A15 V3Sn, -1.5% uniaxial strain along [110] by PBEsol+DMFT -> calculated band gap Eg 0.00 eV [observed: unstrained V3Sn (A15, Pm-3n): band gap 0 eV (a metal, no gap)]
monoclinic Cs2RbCdF6 (space group C2/m, monoclinic) by N12 -> calculated band gap Eg 0.00 eV
cubic Sn3As4 (space group P-43m, cubic) by HSE06 -> calculated band gap Eg 1.03 eV
Li2In2TeSe3 (space group C2) by HSE06 -> calculated band gap Eg 2.40 eV
rhombohedral Rb3La3CeS8 (space group R-3m, rhombohedral) by r2SCAN+rVV10 -> calculated band gap Eg 1.56 eV
Cs3Pu2ZrTe6 (space group C2/m) by r2SCAN+rVV10 -> calculated band gap Eg 0.21 eV
tetragonal ScZr3Pd12 (space group P4/mmm, tetragonal) by r2SCAN -> calculated band gap Eg 0.00 eV
monoclinic Sr2NiMoO6 (space group P2_1/c, monoclinic) by HSE06 -> calculated band gap Eg 3.51 eV [observed: Sr2NiMoO6 (I4/m): band gap 2.1 eV (nanostructure, optical absorption)]
rhombohedral KClF6 (space group R-3, rhombohedral) by r2SCAN -> calculated band gap Eg 3.57 eV
hexagonal SrC18 (space group P-62m, hexagonal) by r2SCAN+rVV10 -> calculated band gap Eg 0.00 eV
K2PtSb2 (space group Cmcm), (100) surface, 13.8 Å film by HISS (remark: doubtful: the cells may differ in a second way, such as a distortion that only some of them made, so their differences needn't come from the stated change) -> calculated band gap Eg 1.42 eV
rhombohedral KB2SbO6 (space group R-3, rhombohedral) by optB88-vdW -> calculated band gap Eg 2.90 eV
Pd6CoSi7 (space group P4/mmm), on the lattice of Ni6CoSi7 by HSE06 -> calculated band gap Eg 0.00 eV
CaPdGe (space group P21/c), (010) surface, 5.7 Å film by LDA -> calculated band gap Eg 0.00 eV
triclinic FeTi5(PO4)6 (space group P1, triclinic) by HSE06 -> calculated band gap Eg 1.32 eV
rhombohedral Li4CuI5 (space group R3m, rhombohedral) by HSE06 -> calculated band gap Eg 3.50 eV
orthorhombic Ca2Bi2O7 (space group Imma, orthorhombic) by HSE06 -> calculated band gap Eg 1.90 eV
monoclinic NaHgAlCl4 (space group P2_1/m, monoclinic) by HSE06 -> calculated band gap Eg 4.07 eV
orthorhombic CsRbCdGe (space group Amm2, orthorhombic) by HSE06 -> calculated band gap Eg 0.48 eV
monoclinic K2CeSi6O15 (space group C2/c, monoclinic) by HSE06 -> calculated band gap Eg 4.33 eV
Ba3Pb2(BO3)3Br (space group C2221) by HSE06 -> calculated band gap Eg 4.27 eV
monoclinic Cs3LaF6 (space group C2/m, monoclinic) by HSE06 -> calculated band gap Eg 7.70 eV
monoclinic Sc2Ti2O7 (space group C2/m, monoclinic) by HLE17 -> calculated band gap Eg 3.69 eV
orthorhombic Al3BN4 (space group Pmn2_1, orthorhombic) by HSE06 -> calculated band gap Eg 5.79 eV